Within r²SCAN with spin-orbit coupling, cotunnite-type PbBr2 (Pnma) is found to have a band gap with spin-orbit coupling in r2SCAN of 2.90 eV. In the lab, it shows a band gap of 4.1 eV (8 K, two-photon excitation spectroscopy). Sn2GeSe3 (P3m1) was studied in r²SCAN with spin-orbit coupling, where its band gap with spin-orbit coupling in r2SCAN equals 0.18 eV. Within r²SCAN with spin-orbit coupling, Pb3InS3Br (R3m) is found to have a band gap with spin-orbit coupling in r2SCAN of 0.23 eV. Bi2Te3 (R3m) was studied in r²SCAN with spin-orbit coupling, where its band gap with spin-orbit coupling in r2SCAN equals 0.16 eV. In the lab, Bi2Te3 (rhombohedral tetradymite, R-3m) shows a band gap of 0.13 eV (earlier experiments). AgAlTe2 (silver aluminium telluride) (Pmc2_1) was studied in r²SCAN with spin-orbit coupling, where its band gap with spin-orbit coupling in r2SCAN equals 1.12 eV. When AgAlTe2 (I-42d) is measured, the band gap is 2.3 eV. Within r²SCAN with spin-orbit coupling, PdICl (Pca2_1) is found to have a band gap with spin-orbit coupling in r2SCAN of 0.46 eV. scheelite calcium tungsten oxide was studied in r²SCAN with spin-orbit coupling, where its band gap with spin-orbit coupling in r2SCAN equals 4.56 eV. NaLaOsH6 (P3m1) was studied in r²SCAN with spin-orbit coupling, where its band gap with spin-orbit coupling in r2SCAN equals 1.45 eV. Within r²SCAN with spin-orbit coupling, Tl2Al4Te9 (P-1) is found to have a band gap with spin-orbit coupling in r2SCAN of 1.24 eV. Within r²SCAN with spin-orbit coupling, MgIn2Te4 (I-4) is found to have a band gap with spin-orbit coupling in r2SCAN of 1.46 eV. Within r²SCAN with spin-orbit coupling, Na2HgI4 (P-4m2) is found to have a band gap with spin-orbit coupling in r2SCAN of 1.35 eV.